Formula & Symmetry & Method & Volume [Å³/atom] & experiment \\
\hline
La2Mg3In4 & Cmce & r²SCAN & 26.5 & - \\
beta-WC & - & LDA & 10.2 & WC (P-6m2): volume = 10.32 Å³/atom (diffraction) \\
Ca2NiCoO6 & I4/m & r2SCAN+U & 10.4 & - \\
WCoRu3 & Cm & r²SCAN & 13.4 & - \\
Y2NbRh5Ga2 & P4/mbm & r²SCAN & 16.9 & - \\
CuBe4O5 & Ama2 & r2SCAN+U & 7.5 & - \\
Nb3Ta2Mo4 & P-3m1 & r²SCAN & 16.8 & - \\
Cu2SnS2Te & Imm2 & r²SCAN & 22.6 & - \\